Simulation summary

Formula & Space group & System & experiment & Functional & Calculated band gap [eV] \\
\hline
ordered W$_{0.5}$Mo$_{0.5}$S$_2$ & No. 187 & - & W0.5Mo0.5S2 (alloy, P63/mmc): band gap = 1.4 eV (photoluminescence at ambient conditions) & hybrid DFT (HSE06) & 1.44 \\
NiS$_2$F$_2$ & No. 2 & - & - & r2SCAN+rVV10 & 0.00 \\
La$_2$PH$_2$I & No. 164 & - & - & hybrid DFT (HSE06) & 1.76 \\
InGa5Te3Se3 & Cm & - & - & HSE06+D3(BJ) & 1.61 \\
BiNiIn$_2$AgSb & No. 5 & under 2 GPa & - & DFT (LDA) & 0.00 \\
HfCo2Sn & Pm-3m & - & - & PBEsol+DMFT & 0.00 \\
HgMg$_2$S$_3$ & No. 43 & - & - & hybrid DFT (HSE06) & 2.75 \\
MoO3 & Ama2 & - & MoO3 (orthorhombic alpha-MoO3, Pnma): band gap = 3.2 eV & hybrid DFT (HSE06) & 2.77 \\
Fe2TiAl & Fm-3m & - & - & DFT (r2SCAN) & 0.00 \\
In$_2$SrO$_4$ & No. 62 & - & band gap = 3.6 eV (tunnel structure) & hybrid DFT (HSE06) & 3.46 \\
LaP$_2$ & No. 9 & - & - & hybrid DFT (HSE06) & 1.02 \\
Ga$_2$ZnMn$_5$ & No. 139 & (100) surface, 5.6-Å-thick slab & - & hybrid DFT (HSE06) & 0.00 \\